DFT results

Experiment gives SnS (Pnma) a cohesive energy of 682 kJ/mol (heats of formation), a density of 5.08 g/cm³ (288 to 298 K) and a formation enthalpy of -100 kJ/mol (298 K). When SnS in Amm2 is calculated with r2SCAN+rVV10, the convex hull distance ΔE<sub>hull</sub> is 96 meV per atom, the cohesive energy is 3.70 eV per atom, the density of states at the Fermi level is 0.04 per eV per atom, the Sommerfeld parameter γ from the bare DOS at E<sub>F</sub> is 0.20 mJ/(mol K²), the volumetric mass density is 4.88 g/cc and the SOC-corrected formation energy is -0.417 eV per atom.

When BN (P63/mmc) is measured, the standard entropy is 15 J/(mol K) (298.15 K, evaluated compilation). When h-BN is calculated with r2SCAN+rVV10, the vibrational entropy S<sub>vib</sub> at T = 50 K is 0.6 J/(mol K), the vibrational entropy S<sub>vib</sub> at T = 100 K is 2.6 J/(mol K), the vibrational entropy S<sub>vib</sub> at T = 200 K is 8.2 J/(mol K), the vibrational entropy S<sub>vib</sub> at T = 298 K is 14.4 J/(mol K), the vibrational entropy S<sub>vib</sub> at T = 600 K is 33.4 J/(mol K) and the vibrational entropy S<sub>vib</sub> at T = 1000 K is 53.6 J/(mol K).